First-principles data

| Crystal | Space group | Case | lab value | Method | Remark | Result |
|---|---|---|---|---|---|---|
| monoclinic NaBe$_2$(BO$_3$)F$_2$ (sodium beryllium fluoroborate) | C2 | - | - | r²SCAN | - | hole effective mass along the c axis 2.3 m₀; hole mass along the b-axis 4.1 m₀ |
| triclinic Ba$_4$Ti$_{11}$O$_{26}$ | P1 | - | - | r²SCAN | - | Frohlich constant for electrons 5.55; average LO phonon energy 76 meV |
| Im$\bar{3}$m Cr(100)/P4$_2$/mnm GeO$_2$(100) interface | - | - | - | r2SCAN+rVV10 with HSE06 band edges | this method failed a lab check: a barrier's change between two metals on one substrate | n-type barrier height -0.309 eV; p-type barrier height 4.06 eV |
| MnC10O2N8H8 | P-1 | - | - | r2SCAN+rVV10 | - | electron effective mass 2.70 m₀ |
| BaCa | P4/nmm | (100) surface, 7.0 Å film | - | GGA-PBEsol | - | density of electronic states g(E) within roughly 0.2 eV on either side of the Fermi level 1.558 states/eV per atom |
| LuSbI6 | C2 | +1% biaxial strain in the (001) plane | - | rVV10 | - | lowest optical phonon frequency at Γ (imaginary shown as negative) 34.22 1/cm |
| tetragonal zircon BiVO4 | I41/amd | - | BiVO4 (C2/c): thermal conductivity 1.74 W/(m K) (polycrystal, 96% dense, 295 K, laser flash diffusivity with DSC heat capacity) | r²SCAN | - | κ$_{lat}$ along the a axis at 300 K from the phonon Boltzmann equation in r2SCAN 1.57 W/m-K; κ$_{ph}$(300 K) parallel to b from the Peierls–Boltzmann equation at the r²SCAN level 1.57 W/m-K; κ$_L$ along c at 300 K (r2SCAN-BTE) 2.53 W/m-K; κ-weighted median phonon MFP (r2SCAN, BTE, 300 K) 4.0 nm; lattice contribution to the thermal conductivity at 300 K (directional average, single isotope per element, r2SCAN + BTE) 1.89 W/m-K; four-phonon scattering fraction for heat-carrying modes at 300 K from the Boltzmann transport equation with r2SCAN 17.9 % |
| Hg$_{0.6875}$Zn$_{0.3125}$S/ZnS$_{0.4375}$Se$_{0.5625}$ heterostructure, coherently strained to (001)-oriented GaAs | - | - | - | HSE06 with spin–orbit coupling | - | ΔE$_c$ (second layer relative to the first layer) 1.411 eV; ΔE$_v$ (first layer relative to the second layer) 0.094 eV; theoretical band gap of the first layer 1.037 eV; theoretical band gap of the second layer 2.542 eV |